Computed values

compound	symmetry	system	method	atomic volume [Å³ per atom]	experiment
In4SeS	R-3m	under 1 GPa	hybrid DFT (HSE06)	25.9	-
Tl2InN3O6	C2	-	vdW-DF	18.5	-
CuGaCl4	I-4	-	r2SCANh	25.0	CuGaCl4 (P-42c): volume = 24.90 Å³/atom (288 K, diffraction)
Ta2WS6	C2/m	-	r2SCAN+rVV10	19.5	-
Ni6SiGe	P4/mmm	-1% axial strain in the [100] direction	PET-OMat-S (machine-learned potential)	11.0	-
Ga2SiS	I-42d	-	r2SCAN-L	21.6	-
Lu2RuNi3	R-3m	-3.6% isotropic strain within the (10-10) plane	hybrid DFT (HSE06)	14.7	-
Ca2Ni3IrGe4	P-4m2	-	DFT (r2SCAN)	16.4	-
Ba3SrTa2S9	P-3m1	-	MACE-MPA-0 (machine-learned potential)	27.5	-
MgZr2Ga2	P4/mbm	-	DFT (r2SCAN)	19.3	-
LuAl2N3	Imm2	-	DFT (LDA)	11.9	-
Ca3Pd2P4	C2/m	-	DFT (r2SCAN)	19.4	-
Y2TiRh4P3	P-4m2	-	DFT (r2SCAN)	16.3	-
Cd4Zn3Se7	R3m	-	DFT (r2SCAN)	26.1	-
La2PS	Pmmn	-	r2SCAN+rVV10	26.5	-
Na3Cu2IrO6	C2/m	-	DFT (r2SCAN)	10.5	-